Table 6. First ionization potential of some elements
Element	IE (kJ/mol)
carbon (C)	1086
hafnium (Hf)	659
magnesium (Mg)	738
terbium (Tb)	566
rubidium (Rb)	403
bismuth (Bi)	703